{"formula": "Fd-3m ZrMo2(110) on Cmcm TiSi2(021)", "xc": "r2SCAN+rVV10", "work of separation [J/m²]": 4.55, "shortest distance across [Å]": 2.41, "contact potential [eV]": -1.08}
{"formula": "Cr1 Ga1 Ru2", "sg": "Fm-3m, no. 225", "xc": "r2SCAN meta-GGA", "net moment [μB per atom]": 0.00}
{"formula": "Ag8In3Sn", "sg": "R3m", "case": "+3% uniaxial strain along [0001]", "xc": "HSE12", "calculated band gap [eV]": 0.00}
{"formula": "O4 Ti1 V2", "sg": "Fd-3m, no. 227", "case": "start: r²SCAN", "xc": "G0W0@r2SCAN", "band gap by G0W0 from r2SCAN [eV]": 1.35, "least direct gap within one spin by G0W0 from r2SCAN [eV]": 1.41, "splitting of the conduction edge between the spins by G0W0 from r2SCAN [eV]": 0.00, "splitting of the valence edge between the spins by G0W0 from r2SCAN [eV]": 0.00}
{"formula": "LaSnO", "case": "(100) film, about 10 Å thick (on the ordered crystal's own axes)", "xc": "GGA-PBEsol", "remark": "doubtful", "density of states within about 0.2 eV of the Fermi level [states/eV per atom]": 0.239}
{"formula": "Pb1 S4 Zn3", "sg": "P-43m, no. 215", "xc": "HISS+SOC", "calculated smallest direct gap [eV]": 2.514, "hole mass (harmonic mean over directions) [m_e]": 0.806}
{"formula": "Al2 At2 Se1 Te1", "sg": "P-1, no. 2", "xc": "rVV10", "highest zone-centre vibration of the computed cell [cm⁻¹]": 371.8, "energy of mixing from AlSeAt and AlTeAt in the C2/m structure [meV/atom]": 3.665}
{"formula": "vanadyl arsenate", "sg": "P2_1/c, no. 14", "case": "for T = 600 K", "xc": "r2SCAN+rVV10", "frequency below which heat is carried in 100 nm grains (50%) [cm-1]": 80, "frequency below which heat is carried in 100 nm grains (90%) [cm-1]": 330}
{"formula": "Mg1 Se3 Zn2", "sg": "Cc, no. 9", "case": "iron atom occupying a magnesium lattice site, in the growth environment that most promotes this defect", "xc": "r2SCAN with HSE06 band edges", "formation energy with Fermi level at valence band top (charge +1) [eV]": -0.63, "formation energy with Fermi level at valence band top (charge 0) [eV]": 0.33, "formation energy with Fermi level at valence band top (charge -1) [eV]": 3.00}
{"formula": "anatase-type iridium dioxide", "xc": "r2SCAN meta-GGA", "volume [Å³ per atom]": 12.1, "observed": "IrO2 (P42/mnm): volume = 10.68 Å³/atom (diffraction)"}
{"formula": "Cu12 Ga3 Mn1", "sg": "P4/mmm, no. 123", "xc": "r2SCAN meta-GGA", "net moment [μB per atom]": 0.00}
{"formula": "MnNiCuZn", "sg": "F-43m", "xc": "r2SCAN meta-GGA", "volume [Å³ per atom]": 12.3}